Computed values

When Nb$_5$Mo$_4$Pt (space group #123) is calculated with r2SCAN meta-GGA, the reflectance (450 nm) is 57 %, the reflectance (550 nm) is 60 %, the reflectance (633 nm) is 65 % and the reflectance (650 nm) is 66 %.

When Zr$_3$InC$_2$ (space group #194) is calculated with r2SCAN meta-GGA, the mean Bader basin volume (Zr) is 13.5 Å³, the mean Bader basin volume (In) is 29.4 Å³ and the mean Bader basin volume (C) is 14.9 Å³.

We ran r²SCAN with HSE06 band edges on Ni on Pd's site in vysotskite (PdS) (space group P42/m) (site 2c at 0 0.5 0, in the growth that favours it most) and found that its formation energy with Fermi level in mid gap is 0.07 eV.

We ran r2SCAN meta-GGA on Sr$_3$Zn$_2$In$_2$Ge$_4$ (space group #164) and found that its reflectance (450 nm) is 54 %, its reflectance (550 nm) is 50 %, its reflectance (633 nm) is 53 % and its reflectance (650 nm) is 53 %.

When Rb$_2$LiBiCl$_6$ (space group #225) is calculated with G0W0+BSE, the binding energy of the lowest direct exciton is 0.947 eV, the energy of the lowest bright exciton is 5.219 eV and the refractive index at 589 nm with excitons is 1.866.

When Ca$_3$Ga$_2$O$_6$ (101) (space group #139) (3.7-Å-thick slab) is calculated with DFT-LDA, the surface ionization energy is 5.9 eV.

We ran r²SCAN and HSE06 on Sr$_2$Mn$_2$OSe$_2$F$_2$ (space group #139) and found that its electronic permittivity is 4.60, its ionic permittivity is 14.4, its refractive index is 2.14, its birefringence is 0.222, its reflectance below the gap is 0.132 and its electronic polarisability is 21.0 Å³ per formula unit.

When BaZr$_3$N$_4$ (space group #194) is calculated with HSE06 hybrid DFT, the calculated band gap is 0.0 eV.

We ran BEEF-vdW on Mo$_2$WB$_2$ (space group #127) and found that its energy of formation is -0.4 eV per atom.

When RbSbS2 (space group P-1) is calculated with r²SCAN+rVV10, the electron density of states mass is 2.7 m_e, the effective density of conduction states at 300 K is 1.1e+20 per cm³, the distance to the next conduction band is 0.04 eV, the hole mass is 4.9 m_e, the hole density of states mass is 5.5 m_e and the effective density of valence states at 300 K is 3.2e+20 per cm³.

When MgAg$_9$Al$_2$ (space group #123) is calculated with r2SCAN meta-GGA, the interband ε2 (3 eV) is 7.8 and the interband ε2 (5 eV) is 3.7.

We ran r2SCAN meta-GGA on SrAuZn$_2$Al (space group #44) and found that its quadrupole coupling size (Al) is 3.48 MHz and its highest NQR line (Al) is 1.04 MHz.

We ran r²SCAN+rVV10 on K3AlP2 (space group P-1) and found that its energy above hull is 0.0 meV/atom, its cohesive energy is 2.90 eV/atom and its density is 1.98 g/cm³.

When Ni$_9$Zn$_2$Ga (space group #123) is calculated with r2SCAN meta-GGA, the net moment is 0.3 μB per atom.

We ran r²SCAN+D3(BJ) on SrCaLi$_2$HfSe$_5$ (space group #8) and found that its hole mass (harmonic mean over directions) is 0.463 m_e and its energy of mixing from Sr2Li2HfSe5 and Ca2Li2HfSe5 in the C2/m structure is -0.130 meV/atom.

We ran r2SCAN meta-GGA on Mn$_4$Rh$_8$Ga$_3$Ge (space group #166) and found that its volume is 14 Å³ per atom.

When Ni$_{15}$Ti$_4$O$_{24}$ (space group #164) is calculated with r²SCAN+U (remark: without LO-TO splitting), the top optical phonon is 792 cm⁻¹.

When HfTiPd$_4$Al$_2$ (space group #187) is calculated with r2SCAN meta-GGA, the elastic constant (C11) is 250 GPa, the elastic constant (C12) is 129 GPa, the elastic constant (C13) is 113 GPa, the elastic constant (C33) is 265 GPa and the elastic constant (C44) is 32.6 GPa.

When C$_{12}$H$_{12}$CuN$_2$O$_6$S (space group #15) is calculated with r²SCAN+rVV10, the effective density of valence states at 300 K is 9.7e+20 per cm³, the distance to the next valence band of its spin is 0.00 eV and the distance to the valence top of the other spin is 0.08 eV.

Measurements on AgBiP2S6 (P-1) find a band gap of 1.7 eV (powder, 295 K, diffuse reflectance). When AgBiP$_2$S$_6$ (space group #2) (after r2SCAN+rVV10 structural relaxation) is calculated with G₀W₀@r²SCAN, the calculated band gap is 2.1 eV.

We ran r2SCAN meta-GGA on MnCoP (space group #62) and found that its bulk modulus is 172 GPa.

When La$_6$Al$_2$Ge (space group #189) is calculated with r2SCAN meta-GGA, the net moment is 0.4 μB per atom.

When LiTlHPO$_3$ (space group #5) is calculated with r²SCAN+rVV10 and r²SCAN, the largest shear thickness coupling k2 is 2.1 %, the largest clamped film e31f is 0.16 C/m² and the largest harvesting figure is 0.3 GPa.

We ran r2SCAN meta-GGA on Sc$_2$MgZrC (space group #123) and found that its quadrupole coupling size (Mg) is 0.493 MHz, its highest NQR line (Mg) is 0.148 MHz, its field gradient Vzz (Zr) is -23.1 ×10²¹ V/m², its field gradient's asymmetry (Zr) is 0.00, its quadrupole coupling size (Zr) is 98.3 MHz and its highest NQR line (Zr) is 29.5 MHz.